Simulation summary

r2SCAN run on ThTcRuP2 (Pnma) finished: ΔE_f = -1.00 eV atom⁻¹
PET-OMAD-S (machine-learned potential) run on ordered Cs0.5K0.5Sn2Cl5 (I422) finished: ΔE_f = -1.32 eV atom⁻¹
r2SCAN run on K2Zr(PO4)2 (P-3) finished: ΔE_f = -2.82 eV atom⁻¹
SCAN run on AgRhO2 (R-3m) finished: ΔE_f = -0.67 eV atom⁻¹
r2SCAN run on K4HCl3 (Pm-3m) (remark: doubtful: it includes the strain energy of another functional's geometry) finished: ΔE_f = -1.73 eV atom⁻¹
r2SCAN run on KAlTe2 (I-42d) finished: ΔE_f = -0.93 eV atom⁻¹
r2SCAN run on SrLaNb2O6 (Fm-3m) finished: ΔE_f = -3.04 eV atom⁻¹
r2SCAN run on GaB2N2P (P3m1) finished: ΔE_f = -0.47 eV atom⁻¹
HSE06 run on Be3MnTe4 (I-42m) finished: ΔE_f = -0.52 eV atom⁻¹
PBE run on Pt2TeCl2 (Ibam) finished: ΔE_f = -0.42 eV atom⁻¹
r2SCAN run on HfWC (P3m1) finished: ΔE_f = -0.49 eV atom⁻¹
r2SCAN run on CuGa2 (Fm-3m) finished: ΔE_f = -0.10 eV atom⁻¹
r2SCAN run on K2ZrTeO6 (Fm-3m) finished: ΔE_f = -2.29 eV atom⁻¹
PBEsol run on wurtzite CdSe finished: ΔE_f = -0.55 eV atom⁻¹ [measured: formation enthalpy = -136 kJ/mol]
r2SCAN+rVV10 run on K5Ru8P9 (C2/m) finished: ΔE_f = -0.67 eV atom⁻¹
r2SCAN run on cubic BaZrO3, started as Amm2 (remark: doubtful: it includes the strain energy of another functional's geometry) finished: ΔE_f = -3.60 eV atom⁻¹ [measured: formation enthalpy = -1779 kJ/mol, or -3.688 eV/atom (cubic perovskite, powder, 298.15 K, bomb calorimetry)]
r2SCAN run on La2Al3I12Cl3 (P2_1) finished: ΔE_f = -1.36 eV atom⁻¹
PBEsol run on half-Heusler NbFeBi finished: ΔE_f = -0.02 eV atom⁻¹
r2SCAN run on AgF2 (Cmmm) finished: ΔE_f = -1.26 eV atom⁻¹ [measured: AgF2 (Pbca): formation enthalpy = -354 kJ/mol (298.15 K)]
r2SCAN+U run on TiF3 (C2/c) finished: ΔE_f = -3.68 eV atom⁻¹ [measured: TiF3 (R-3c): formation enthalpy = -3.7195 eV/atom (298.15 K)]
PET-OMAD-S (machine-learned potential) run on MgPb2S2Se (I4/mmm) finished: ΔE_f = -0.77 eV atom⁻¹
TPSS run on TiSe2 (I4_1/amd) (remark: doubtful: it includes the strain energy of another functional's geometry) finished: ΔE_f = -0.98 eV atom⁻¹
r2SCAN+D4 run on HgI2 (R-3m) finished: ΔE_f = -0.20 eV atom⁻¹ [measured: HgI2 (red α, tetragonal, P42/nmc): formation enthalpy = -105.4 kJ/mol, or -0.3641 eV/atom]
PBE run on V2O3 (Cmc2_1) finished: ΔE_f = -2.06 eV atom⁻¹ [measured: V2O3 (R-3c): formation enthalpy = -296 kcal/mol (298 K)]